DFT results

Crystal	Symmetry	Case	Functional	Remark	Atomic volume [Å³/atom]	measured
ZnMnBr4	R-3m	-	r2SCAN+U+rVV10	-	25.9	-
Rb2V2Br3Cl3	Pm	-	r2SCAN meta-GGA	not the ground state; doubtful: two programs disagree under PBEsol	28.9	-
orthorhombic GaIn<sub>4</sub>P<sub>4</sub>Sb	#44	-	GFN1-xTB (tight binding)	-	26.8	-
Rb6Cu4Pd5S12	C2/m	-	r2SCAN+rVV10	-	23.6	-
K5PdAgO2	P4/mmm	+2% uniaxial strain along [001]	DFT (PBEsol)	-	28.9	-
tetragonal Sn<sub>2</sub>ZnIrSr	#129	-	r2SCAN meta-GGA	-	23.4	-
trigonal Ta<sub>2</sub>Si<sub>4</sub>O<sub>13</sub>	#150	-	r2SCAN meta-GGA	-	16.3	-
Cr2Mo4O9	P-3	-	r2SCAN+U	-	11.2	-
γ-FeSi<sub>2</sub>	-	-	HSEsol	-	12.3	FeSi2 (P4/mmm): volume = 12.47 Å³/atom (diffraction)
tetragonal ScMgNS	#123	-	PET-OMat-S+D3(BJ) (machine-learned potential)	-	14.1	-
rhombohedral Al<sub>3</sub>PtHf<sub>2</sub>	#166	-	r2SCAN meta-GGA	-	16.8	-
ZrTi2PdSi4	Pm	+1.6% biaxial strain in the (010) plane	r2SCAN meta-GGA	-	15.9	-
monoclinic VZrTiTe<sub>6</sub>	#8	-	rVV10	-	28.8	-
monoclinic NpYBa<sub>2</sub>S<sub>6</sub>	#14	-	r2SCAN+rVV10	-	27.1	-
rhombohedral Cu<sub>3</sub>HfSe<sub>3</sub>S	#160	-	PET-MAD-S 1.6 (machine-learned potential)	-	22.5	-
monoclinic PbCO<sub>2</sub>Cl	#12	-1% biaxial strain parallel to (010)	vdW-DF-C09	-	15.8	-
hexagonal NiPdCo<sub>2</sub>	#187	-	r2SCAN meta-GGA	-	11.9	-
orthorhombic PbCsBr<sub>3</sub>	-	-1.2% uniaxial deformation along [100]	r2SCAN meta-GGA	-	38.3	unstrained PbCsBr3 (Pnma): volume = 39.66 Å³/atom (293 K, diffraction)
kyawthuite (BiSbO<sub>4</sub>)	-	-	r2SCAN meta-GGA	-	13.1	volume = 12.86 Å³/atom (293 K, diffraction)
orthorhombic Ti<sub>3</sub>As<sub>2</sub>	#62	-	r2SCAN meta-GGA	-	16.6	-
orthorhombic LiSb<sub>3</sub>O<sub>4</sub>Cl<sub>2</sub>	#38	-	SevenNet-l3i5+D3(BJ) (machine-learned potential)	-	16.1	-
SrFeOsO6	P312	-	SevenNet-0 (machine-learned potential)	-	14.2	-
monoclinic RhLa	#11	-	MACE-MPA-0 (machine-learned potential)	-	24.0	-
triclinic C<sub>10</sub>H<sub>8</sub>N<sub>2</sub>OS<sub>2</sub>	#2	-	r2SCAN+rVV10	-	10.5	volume = 11.29 Å³/atom (293 K, diffraction)
tetragonal SnPt<sub>5</sub>Sb	#123	under 12 GPa pressure	DFT (PBEsol)	-	16.5	-
K3VO3S	P21/m	-	r2SCAN meta-GGA	-	20.7	-
orthorhombic In<sub>3</sub>S<sub>4</sub>	#65	-	DFT (PBEsol)	-	22.3	In3S4 (Fd-3m): volume = 22.02 Å³/atom (diffraction)
C7H5NO5	P-1	-0.8% biaxial strain in the (100) plane	r2SCAN+D3(BJ)	-	9.5	unstrained C7H5NO5 (P-1): volume = 10.21 Å³/atom (298 K, diffraction)
Y3CoNi8	R-3m	-	r2SCAN meta-GGA	-	14.2	-
tetragonal Mg<sub>5</sub>Ca<sub>2</sub>P<sub>3</sub>N<sub>2</sub>	#139	-	r2SCAN meta-GGA	-	16.7	-
Mg4Cu2In3	C2/m	-	r2SCAN meta-GGA	-	20.0	-
monoclinic ZnBe<sub>2</sub>MgSe<sub>3</sub>S	#8	-	r2SCAN+D3(BJ)-ATM	-	19.6	-